First-principles data

formula; space group; case; functional; result; experiment
WBa₃N₄; Pnma, orthorhombic; -; r2SCAN meta-GGA; electron effective mass 1.60 m₀; -
LaLiO₂; P2₁/c, monoclinic; -; r2SCAN meta-GGA; VB1–VB2 splitting 0.00 eV; -
B2 CuPd; Pm3̄m, cubic; -; DFT-LDA; volume 12.6 Å³ per atom; volume 13.34 Å³/atom (diffraction)
Hf2TaNbSi2; Pma2; 1 + 1 superlattice; PET-MAD-S 1.6 (machine-learned potential); "GH 101.2 GPa; Young's modulus E in the Hill approximation 248.7 GPa; Voigt-Reuss-Hill Poisson ratio ν_VRH 0.229; polycrystalline longitudinal elastic wave velocity vl 5.109 km s⁻¹; speed of sound (shear waves, polycrystal) 3.028 km s⁻¹; elastic Debye temperature θD 386.6 K"; -
Pd₂Mg₃Y₂; C2/m, monoclinic; -; r2SCAN meta-GGA; "ε2^inter(0.5 eV) 98; ε2^inter(0.75 eV) 63; ε2^inter(1 eV) 40; ε2^inter(1.25 eV) 25; ε2^inter(1.5 eV) 17; ε2^inter(2 eV) 10"; -
Zn2Mo3O8; P63mc; O 1s core level; r2SCAN+U; BE relative to the VBM 529.16 eV; -
Cs2CoPdO4; C2/m; -; r2SCAN+U+rVV10; "energy above the convex hull 93 meV per atom; D_calc 4.65 g/cm3"; -
ZnRhNi₂; Cmmm, orthorhombic; -; r2SCAN meta-GGA; mean ε2 over 800–2500 nm (interband only, no Drude term) 46; -
Rh₂Sr₃O₉; R3̄c, rhombohedral; (011̄2)-oriented surface; r2SCAN meta-GGA; surface ionization energy 6.30 eV; -
ZrTiN2; Fd-3m; -; r2SCAN meta-GGA; "D_calc 6.43 g/cm3; formation energy with respect to competing phases 60 meV per atom; E_coh 6.88 eV/atom; D(EF) 0.39 per eV per atom"; -
Ga₆Mn₆Hf; Imm2, orthorhombic; -; r2SCAN meta-GGA; "largest on-site spin moment (sphere-integrated) 3.22 μB; ΔE (lowest non-altermagnetic order minus lowest altermagnetic order) -52 meV per magnetic atom"; -
IrRe₃Si₄; R3, rhombohedral; -; r2SCAN meta-GGA; volume 13.6 Å³ per atom; -